r2SCAN+rVV10 run on C22H18CuN10O14S4 (No. 2), (1-10) facet, O termination above half a layer of O2N2H2, H, C2O and N finished: μ_loc (topmost Cu atoms) = 0.66 Bohr magnetons
r2SCAN+rVV10 run on gold aluminum telluride AuAlTe (No. 12) finished: Au a-axis RMS displacement at 298 K = 0.097 Å, b-axis RMS displacement of Au at 298 K = 0.100 Å, u_rms of Au along c at 298 K = 0.147 Å, Al a-axis RMS displacement at 298 K = 0.093 Å, b-axis RMS displacement of Al at 298 K = 0.095 Å, u_rms of Al along c at 298 K = 0.145 Å
DFT (r2SCAN) run on ScZrZn17 intermetallic (No. 160) finished: Zn–Zn nearest-neighbor distance = 2.46 Å, dNN(Zr–Zn) = 2.96 Å, dNN(Sc–Zn) = 2.99 Å
r2SCAN+rVV10 run on C26H26Br2CuN6O2S2 (P-1) finished: avg. Bader vol. (Br) = 40.3 Å³
r2SCAN+SOC run on Rb2PO3F (No. 62), electrons as charge carriers finished: Seebeck coefficient at 600 K and a carrier concentration of 1e+18 cm⁻³ = -491 uV/K, Seebeck coefficient at 600 K and a carrier concentration of 1e+19 cm⁻³ = -295 uV/K, Seebeck coefficient at 600 K and a carrier concentration of 1e+20 cm⁻³ = -122 uV/K
r2SCAN+rVV10 run on Ga2Te2Se (No. 9) finished: G = 22.0 GPa, E = 54.3 GPa, Poisson's ratio = 0.23, D_calc = 5.48 g/cm³, modulus of hydrostatic compression = 33.2 GPa, AU = 0.55; vs measured: Ga2Te2Se (defect zincblende, periodic 2D vacancy structures, F-43m): bulk modulus = 45 GPa (powder, 300 K, high-pressure X-ray diffraction in diamond anvil cell)
DFT (PBEsol) run on Lu5In3 (P63/mcm) finished: lattice constant a = 8.746 Å, c-axis lattice parameter = 6.271 Å
DFT (PBEsol) run on ScPd4Ga2Al intermetallic (No. 166), (10-10) facet, t_film = 6.3 Å finished: surface energy σ = 1.53 J/m²
hybrid DFT (HSE06) run on cobalt nickel phosphide CoNiP (No. 129) finished: calculated bandgap energy = 0.00 eV
Boltzmann equation in PET-MAD, on a structure that the potential relaxed and DFT didn't run on CsRbBi2 (P21), temperature: 300 finished: mode-averaged relative phonon linewidth ⟨Γ/ω⟩ (MLFF + BTE, 300 K) = 9.17 %
DD-RSH-CAM+SOC run on CdZn5S4Se2 (No. 156) finished: calculated minimum direct band gap = 2.172 eV
r2SCAN+U run on Ti2V(PO4)3 (R-3c) finished: bulk-to-shear modulus ratio = 2.16, longitudinal acoustic velocity = 8.50 km s⁻¹, sound velocity vT (shear mode) = 4.55 km s⁻¹, average sound speed v_avg = 5.08 km s⁻¹, θ_Debye = 656 K, κL,min = 1.8 W/(m K)
rVV10+SOC run on TaNTe (P4/nmm) finished: density of electronic states g(E) within roughly 0.2 eV on either side of the Fermi level = 0.466 states/eV per atom
DFT (r2SCAN) run on CaRhZn4 intermetallic (No. 216) finished: ε2 at 0.5 eV excluding the intraband (Drude) term = 52, ε2 at 0.75 eV excluding the intraband (Drude) term = 16, ε2 at 1 eV excluding the intraband (Drude) term = 8.4, ε2 at 1.25 eV excluding the intraband (Drude) term = 3.7, ε2 at 1.5 eV excluding the intraband (Drude) term = 8.5, ε2 at 2 eV excluding the intraband (Drude) term = 33
PET-MAD-S 1.6 (machine-learned potential) run on TaNb2Mo3 intermetallic (No. 123) finished: min. optical phonon freq. at Γ (imag. as negative) = 75.69 cm-1
DFT (PBEsol) run on Mo2Cu3Ni intermetallic (No. 187) finished: min. optical phonon freq. at Γ (imag. as negative) = 60.10 cm-1
r2SCAN+rVV10 run on LuHBr (No. 166) finished: formation enthalpy = -1.36 eV/atom
r2SCAN+rVV10 run on TaP(001) on Bi2MgO6(110) finished: minimum distance across the interface d_min = 1.97 Å, interface dipole Δ = -2.08 eV
r2SCAN+SOC run on silver chromium rhodium sulfide Ag2Cr2RhS6 (No. 12) finished: magnetocrystalline anisotropy coefficient = 0.23 MJ/m³, magnetocrystalline energy = 0.16 meV per magnetic atom, magnetic hardness parameter κ = 2.04, theoretical maximum energy product = 14 kJ/m³, spin part of the magnetisation = 0.26 T
hybrid DFT (HSE06) run on C7H14AgF3O3S4Si (P21) finished: calculated minimum direct band gap = 4.71 eV, calculated SOC-corrected band gap = 4.70 eV
r2SCAN+U run on strontium protactinium molybdenum oxide SrPaMo2O8 (No. 82) finished: effective mass of electrons in the (001) plane = 10 mₑ, conduction-band effective mass along c = 4.7 mₑ
r2SCAN+rVV10 run on Cd0.857Ge0.143Te (F-43m), random alloy finished: formation enthalpy = -0.39 eV/atom
G₀W₀@r2SCAN run on Ag3Au3In intermetallic (No. 8), start: r²SCAN finished: excited-electron lifetime at 2 eV from one-shot GW = 16.2 fs, inelastic mean free path (IMFP) of 2 eV electrons from G₀W₀ = 16.6 nm, G0W0 hole lifetime at 2 eV = 16.3 fs, inelastic scattering length of holes at 2 eV in the G0W0 approximation = 13.2 nm, inelastic mean free path (IMFP) of 5 eV electrons from G₀W₀ = 4.2 nm
DFT (r2SCAN) run on tantalum rhodium germanide TaRhGe (No. 216) finished: VB1–VB2 splitting = 0.00 eV